When NaTl2CeI6 in R3 is calculated with r²SCAN+U, the saturation magnetic polarisation Js is 0.026 T.

When Li2MgVF6 in R3 is calculated with r²SCAN+U, the saturation magnetic polarisation Js is 0.34 T.

When Sr2NiIr3Si4 in P-4m2 is calculated with r2SCAN meta-GGA, the saturation magnetic polarisation Js is 0.026 T and the spin polarization at EF is 0.0 %.

We ran r²SCAN+U on PbCrF4 in I4/mcm and found that its saturation magnetic polarisation Js is 0.51 T.

When Sr2Eu2P2O in I4/mmm is calculated with r²SCAN+rVV10, the saturation magnetic polarisation Js is 0.93 T and the spin polarization at EF is 80 %.

We ran r2SCAN meta-GGA on Ag3MnS4 in I-42m and found that its saturation magnetic polarisation Js is 0.13 T and its spin polarization at EF is 96 %.

We ran r²SCAN+U+rVV10 on Cs2VI5Cl in Cm and found that its saturation magnetic polarisation Js is 0.033 T and its spin polarization at EF is 74 %.

When Ni3RuPt in P-1 is calculated with r2SCAN meta-GGA, the saturation magnetic polarisation Js is 0.65 T and the spin polarization at EF is -20 %.

We ran r2SCAN meta-GGA on CoPdPt4 in P4/mmm and found that its saturation magnetic polarisation Js is 0.49 T and its spin polarization at EF is -38 %.

When La3Ag4In4 in Immm is calculated with r2SCAN meta-GGA, the saturation magnetic polarisation Js is 0.042 T and the spin polarization at EF is 3 %.

When Zr2Mn7 in Cm is calculated with r2SCAN meta-GGA, the saturation magnetic polarisation Js is 0.43 T and the spin polarization at EF is 14 %.

When YCu2F8 in I422 is calculated with r2SCAN meta-GGA, the saturation magnetic polarisation Js is 0.081 T and the spin polarization at EF is 100 %.

We ran r2SCAN meta-GGA on ZrCo8Zn3 in P3m1 and found that its saturation magnetic polarisation Js is 0.96 T and its spin polarization at EF is -62 %.

When MgZrCo4 in F-43m is calculated with r2SCAN meta-GGA, the saturation magnetic polarisation Js is 0.76 T and the spin polarization at EF is -56 %.

When YCu6O8Br in Fm-3m is calculated with r2SCAN meta-GGA, the saturation magnetic polarisation Js is 0.12 T and the spin polarization at EF is 94 %.

When LaCeBr5 in P2_1/m is calculated with r²SCAN+U, the saturation magnetic polarisation Js is 0.10 T.

When Tl2Cu3RhF12 in C2/m is calculated with r2SCAN meta-GGA, the saturation magnetic polarisation Js is 0.083 T and the spin polarization at EF is -20 %.

When RaPuCl6 in R-3 is calculated with r²SCAN+rVV10, the saturation magnetic polarisation Js is 0.18 T.

We ran r²SCAN+U on nickel titanate in P1 and found that its saturation magnetic polarisation Js is 0.077 T. As measured, NiTiO3 (R-3) has a saturation moment per atom of 0.446 μB (in a saturating field, 1.5 K, pulsed-field magnetisation).

When Y2Ga2Al in C2/m is calculated with r2SCAN meta-GGA, the saturation magnetic polarisation Js is 0.074 T and the spin polarization at EF is -19 %.

We ran r2SCAN meta-GGA on Ce2H4S in R-3m and found that its saturation magnetic polarisation Js is 0.24 T.

When Cr(PO4)F in C2/c is calculated with r²SCAN+U, the saturation magnetic polarisation Js is 0.29 T.

We ran r2SCAN meta-GGA on CaVO3 in C2/m and found that its saturation magnetic polarisation Js is 0.22 T and its spin polarization at EF is 100 %.

When BiTiS3 in Pnma is calculated with r²SCAN+rVV10, the saturation magnetic polarisation Js is 0.11 T and the spin polarization at EF is 94 %.